Computed values

Ni<sub>3</sub>PdPtZr (space group No. 8), Cm-ordered, unlike-pair fraction 33%
functional: hybrid DFT (HSE06)
density of states N(E) averaged over approximately E<sub>F</sub> ± 0.4 eV: 0.534 states/eV per atom

GaIrSc (space group No. 62), germanium incorporated on the gallium sublattice, 1 out of 8
functional: r²SCAN+SOC
density of states N(E) averaged over approximately E<sub>F</sub> ± 0.4 eV: 0.484 states/eV per atom

TaMo3 (space group P4/mmm)
functional: optB86b-vdW
density of states N(E) averaged over approximately E<sub>F</sub> ± 0.4 eV: 0.527 states/eV per atom

Ba<sub>3</sub>Cu<sub>3</sub>Si<sub>2</sub> (space group No. 166)
functional: vdW-DF-cx
density of states N(E) averaged over approximately E<sub>F</sub> ± 0.4 eV: 0.389 states/eV per atom

LaLuCo2Si2 (space group Imma)
functional: DFT (PBEsol)
remark: doubtful: two programs disagree under PBEsol
density of states N(E) averaged over approximately E<sub>F</sub> ± 0.4 eV: 0.693 states/eV per atom

Pt4Ag2InGa (space group P4/mmm), 2 + 2 superlattice
functional: v2-sregTM
density of states N(E) averaged over approximately E<sub>F</sub> ± 0.4 eV: 0.286 states/eV per atom

La<sub>2</sub>NiPdPt<sub>8</sub> (space group No. 191), (10-10) in-plane biaxial strain of -1%
functional: DFT (PBEsol)
density of states N(E) averaged over approximately E<sub>F</sub> ± 0.4 eV: 0.713 states/eV per atom
strain-induced change in total energy: 3.626 meV/atom
mean in-plane stress (negative in compression): -3.364 GPa

Co2ZnSn4 (space group R-3m), neutral Zn-on-Co antisite, 28-atom cell
functional: DFT-LDA
density of states N(E) averaged over approximately E<sub>F</sub> ± 0.4 eV: 0.508 states/eV per atom

Al<sub>2</sub>HfSc<sub>9</sub> (space group No. 123)
functional: vdW-DF-C09
density of states N(E) averaged over approximately E<sub>F</sub> ± 0.4 eV: 1.325 states/eV per atom

AgRuSn<sub>4</sub> (space group No. 69), neutral antisite silver on the tin sublattice (site 1 of 2), 24 atoms/cell
functional: DFT (PBEsol)
density of states N(E) averaged over approximately E<sub>F</sub> ± 0.4 eV: 0.452 states/eV per atom

La5CSe4 (space group I4), Te substituting for Se, 1 in 12
functional: DFT (r2SCAN)
density of states N(E) averaged over approximately E<sub>F</sub> ± 0.4 eV: 0.466 states/eV per atom

Al<sub>5</sub>CuHf (space group No. 123)
functional: optB88-vdW
density of states N(E) averaged over approximately E<sub>F</sub> ± 0.4 eV: 0.419 states/eV per atom

In<sub>7</sub>Rh<sub>5</sub> (space group No. 107), neutral indium-site vacancy (site 2 of 3), 36 atoms/cell
functional: hybrid DFT (HSE06)
density of states N(E) averaged over approximately E<sub>F</sub> ± 0.4 eV: 0.431 states/eV per atom

Mo2PtRuSi2 (space group No. 26), 1/1 SL
functional: r²SCAN+SOC
density of states N(E) averaged over approximately E<sub>F</sub> ± 0.4 eV: 0.702 states/eV per atom

TiMo3Se6Te2 (space group Imm2), +2.25% biaxial strain in the (010) plane, other dimensions held
functional: rev-vdW-DF2
density of states N(E) averaged over approximately E<sub>F</sub> ± 0.4 eV: 0.452 states/eV per atom
strain-induced change in total energy: 11.18 meV/atom
mean in-plane stress (negative in compression): 3.659 GPa

Cl<sub>4</sub>Mo (space group No. 65)
functional: BEEF-vdW
density of states N(E) averaged over approximately E<sub>F</sub> ± 0.4 eV: 0.555 states/eV per atom
largest atomic spin magnetic moment: 1.601 Bohr magnetons

Al<sub>4</sub>CuTi<sub>5</sub> (space group No. 123), neutral antisite copper on the titanium sublattice (site 2 of 3), 40 atoms/cell
functional: DFT (PBEsol)
density of states N(E) averaged over approximately E<sub>F</sub> ± 0.4 eV: 0.869 states/eV per atom

CrPt<sub>3</sub> (space group No. 139), udud magnetic order
functional: AM05
density of states N(E) averaged over approximately E<sub>F</sub> ± 0.4 eV: 1.052 states/eV per atom
largest atomic spin magnetic moment: 2.415 Bohr magnetons
relative energy (ferromagnetic start = 0): -92.42 meV per Cr atom
experimental value: CrPt3 (Pm-3m): ordered moment = 2.22 μB (for Cr, 300 K, ordered alloy)

SbAs (space group C2/c)
functional: HSE06+D3(BJ)
remark: doubtful: the cells may differ in a second way, such as a distortion that only some of them made, so their differences needn't come from the stated change
density of states N(E) averaged over approximately E<sub>F</sub> ± 0.4 eV: 0.111 states/eV per atom

MnPd<sub>3</sub>Pt<sub>4</sub> (space group No. 12)
functional: DFT (r2SCAN)
density of states N(E) averaged over approximately E<sub>F</sub> ± 0.4 eV: 1.027 states/eV per atom
spin polarisation in the vicinity of the Fermi level: 1.51 %
largest atomic spin magnetic moment: 4.163 Bohr magnetons

SmAuGe (space group Cmc21), -3% biaxial strain in the (0001) plane, other dimensions held
functional: DFT (PBEsol)
density of states N(E) averaged over approximately E<sub>F</sub> ± 0.4 eV: 2.499 states/eV per atom
largest atomic spin magnetic moment: 5.491 Bohr magnetons
strain-induced change in total energy: 31.86 meV/atom
mean in-plane stress (negative in compression): -8.467 GPa

Hf<sub>3</sub>Se<sub>5</sub>Te<sub>3</sub>Ti (space group No. 156), antimony incorporated on the selenium sublattice (site 5 of 5), 5% Sb doping
functional: rev-vdW-DF2
density of states N(E) averaged over approximately E<sub>F</sub> ± 0.4 eV: 0.321 states/eV per atom

AsN<sub>2</sub>SbTi<sub>4</sub> (space group No. 187), selenium incorporated on the nitrogen sublattice, 1 out of 8
functional: DFT (r2SCAN)
density of states N(E) averaged over approximately E<sub>F</sub> ± 0.4 eV: 0.500 states/eV per atom

Al<sub>6</sub>CoCu<sub>3</sub>Ni<sub>2</sub> (space group No. 65), neutral antisite aluminum on the copper sublattice (next to 8 Al, 3 Cu and 3 Ni), 24 atoms/cell
functional: HISS
density of states N(E) averaged over approximately E<sub>F</sub> ± 0.4 eV: 0.127 states/eV per atom
spin polarisation in the vicinity of the Fermi level: -12.58 %
total magnetic moment per cell: 2.226 Bohr magnetons
largest atomic spin magnetic moment: 1.425 Bohr magnetons

Ag2In (space group Cmcm)
functional: r²SCAN+SOC
density of states N(E) averaged over approximately E<sub>F</sub> ± 0.4 eV: 0.265 states/eV per atom

Hf<sub>5</sub>Se<sub>8</sub>Zr (space group No. 1), -0.5% [001] uniaxial strain
functional: WC
density of states N(E) averaged over approximately E<sub>F</sub> ± 0.4 eV: 0.495 states/eV per atom

GePd<sub>4</sub>Se<sub>8</sub> (space group No. 166), neutral hydrogen interstitial defect, 26 atoms/cell
functional: HSE12
density of states N(E) averaged over approximately E<sub>F</sub> ± 0.4 eV: 0.274 states/eV per atom

Ca4Mn4Sn3Ge (space group I4mm), on the lattice of Sr4Mn4Sn3Ge
functional: DFT-LDA
density of states N(E) averaged over approximately E<sub>F</sub> ± 0.4 eV: 0.915 states/eV per atom
spin polarisation in the vicinity of the Fermi level: -19.71 %
largest atomic spin magnetic moment: 3.270 Bohr magnetons

Ag<sub>2</sub>Al<sub>3</sub>Ca<sub>3</sub>MgTl<sub>6</sub> (space group No. 22)
functional: DFT-LDA
density of states N(E) averaged over approximately E<sub>F</sub> ± 0.4 eV: 0.345 states/eV per atom

Hf2Ge (space group I4/mcm), Fe substituting for Ge, 1 in 8
functional: r²SCAN+rVV10
density of states N(E) averaged over approximately E<sub>F</sub> ± 0.4 eV: 0.703 states/eV per atom

Cu4O3 (space group I41/amd), +1.5% uniaxial strain along [100]
functional: DFT (r2SCAN)
density of states N(E) averaged over approximately E<sub>F</sub> ± 0.4 eV: 0.180 states/eV per atom
spin polarisation in the vicinity of the Fermi level: -6.67 %
largest atomic spin magnetic moment: 0.625 Bohr magnetons
strain-induced change in total energy: 1.127 meV/atom
uniaxial stress (+ tensile, − compressive): 1.999 GPa
experimental value: Cu4O3 (I41/amd): ordered moment = 0.46 μB (for Cu, on Cu²⁺, the only magnetic site, by neutron diffraction, on a natural single crystal)

Nb<sub>5</sub>Te<sub>4</sub> (space group No. 87), rhenium incorporated on the niobium sublattice (12-fold site), 1 out of 25
functional: r²SCAN+D3(BJ)-ATM
density of states N(E) averaged over approximately E<sub>F</sub> ± 0.4 eV: 0.491 states/eV per atom